* Cu2CdGeSe2S2 (C2, No. 5), antimony-on-germanium substitution (Sb_Ge): r2SCAN with HSE06 band edges (0/+1) charge transition level above the VBM 0.79 eV, (0/+1) charge transition level below the CBM 0.41 eV, (−1/0) charge transition level above the VBM 1.16 eV, (−1/0) charge transition level below the CBM 0.04 eV
* K(110) on ZrO2-ended BaZrO3(001) (cubic perovskite structure): r2SCAN+rVV10 with HSE06 band edges barrier height ΦBn -0.07 eV
* CrAsSe3 (Pnma): r2SCAN+rVV10 elastic constant C44 19.0 GPa, elastic constant C55 19.6 GPa, elastic constant C66 39.9 GPa
* a-Al0.57Si0.43O0.703N0.675: r2SCAN+rVV10 (remark: a learned potential made the glass) κ_min (Cahill-Pohl, 300 K) 1.5 W/(m K), high-temperature amorphous limit of thermal conductivity (Cahill–Pohl) 2.1 W/(m K), longitudinal speed of sound 8.81 km/s, transverse sound velocity vt 4.98 km/s
* hydrogen on an interstitial interface site of a WSi2(110) film on Si(001), 1.12×10¹⁴/cm²: HSE06 (remark: an idealized interface; the same calculation in r2SCAN failed its lab check) Schottky barrier height for electrons 0.77 eV, barrier height for hole injection from the contact 0.38 eV
* ytterbium magnesium silicide Yb2MgSi2 (P4/mbm, No. 127): r2SCAN volume 22 A^3/atom
* calcium platinum germanide CaPtGe2 (R-3m, No. 166), same cell size and shape as BaPtGe2: PBEsol DOS within ~0.2 eV of EF 0.315 states/eV per atom, Fermi velocity averaged over the Fermi surface 7.198 10⁵ m/s
* thallium silver neptunium sulfide Tl3AgNp2S6 (C2/m, No. 12): r2SCAN+rVV10 E above hull 25 meV/atom, crystal binding energy relative to isolated atoms 4.34 eV atom⁻¹, density 7.54 g/cm3, ΔEf with SOC -1.082 eV atom⁻¹
* La4N2Se3 (C2/c, No. 15), magnesium-on-lanthanum substitution (Mg_La), 8f site at (0.16, 0.42, 0.57): DD-RSH-CAM (+2/+3) charge transition level above the VBM 0.98 eV, (+2/+3) charge transition level below the CBM 1.62 eV
* Mg8B5N10I (Imma, No. 74): r2SCAN bulk modulus 81 GPa
* yttrium scandium aluminum nitride Y2Sc2AlN5 (R-3m, No. 166): PBEsol GH 125.8 GPa, VRH Young's modulus 311.1 GPa, second-order elastic constant C11 364.6 GPa, second-order elastic constant C12 122.4 GPa, second-order elastic constant C13 96.75 GPa, second-order elastic constant C33 406.9 GPa
* intermetallic Sr2AgZn4Sn3 (P-4m2, No. 115): r2SCAN abs. cross section per particle volume (small sphere in water, 400–700 nm) 12 μm²/μm³, abs. cross section per particle volume (small sphere in water, 700–1350 nm) 7.0 μm²/μm³
* In7RhGeO8 (F-43m, No. 216): r2SCAN largest longitudinal piezoelectric stress constant 0.55 C/m², max. longitudinal piezo coefficient d 7.1 pC/N, largest piezoelectric shear constant d 12.3 pC/N, abs(dh) 0.0 pC/N, maximum g33 over all directions 46.6 mV m/N, (k_t²)_max 1.1 %
* ilmenite-type NiTiO3: r2SCAN+U volume 10 A^3/atom; vs measured: volume 10.08 Å³/atom (diffraction)
* indium tin telluride In2SnTe (R3m, No. 160), neutral missing indium atom (v_In), In-rich growth conditions: r2SCAN+rVV10 formation energy E_f 1.1 eV
* La2AgAu (Pmc21): r2SCAN volume 28 A^3/atom
* GaS(0001)/ThCu2P2(0001) junction: r2SCAN+rVV10 work of separation per unit area 0.393 J/m², smallest cross-interface atomic separation 2.57 Å, interfacial dipole -0.404 eV
* intermetallic Ba2Pt3CuSn4 (P-4m2, No. 115): AM05 DOS within ~0.2 eV of EF 0.504 states/eV per atom
* barium iron niobium oxide Ba3FeNb2O9 (P-3m1, No. 164): r2SCAN+rVV10 magnetic moment per atom 0.3 μB/atom
* Zn2NpO2(PO4)2 (C2/m, No. 12): r2SCAN effective electron mass in the b direction 1.5 m_e
* potassium platinum selenide KPt2Se3 (R-3m, No. 166), calculated at 600 K: r2SCAN+rVV10 lattice thermal conductivity κL of an individual 100 nm crystallite along the a axis 1.6 W/(m K), lattice thermal conductivity along the b axis within a single 100 nm grain 1.6 W/(m K), c-axis κph within one 100 nm crystallite 0.38 W/(m K)
* Fm-3m NbC(100) on P21 HfZrO4(001) [ferroelectric hafnia (100)]: r2SCAN+rVV10 smallest cross-interface atomic separation 2.10 Å, interfacial dipole -0.82 eV
* bixbyite Y2O3 (Ia-3, No. 206), sulfur interstitial migration, doubly negative: HSE06 (remark: In r2SCAN a form with the displaced host atom further from the guest, or the host further rearranged, lies up to 1.1 eV below the lowest compact form) three-dimensional migration energy 1.64 eV
* Cd4Te3Se (Pmm2, No. 25), holes in the valence band: HSE06+SOC Seebeck coefficient α for a doping density of 1e+18/cm³ at room temperature 425 μV/K, Seebeck coefficient α for a doping density of 1e+19/cm³ at room temperature 243 μV/K, Seebeck coefficient α for a doping density of 1e+20/cm³ at room temperature 113 μV/K, Seebeck coefficient α for a doping density of 1e+21/cm³ at room temperature 26 μV/K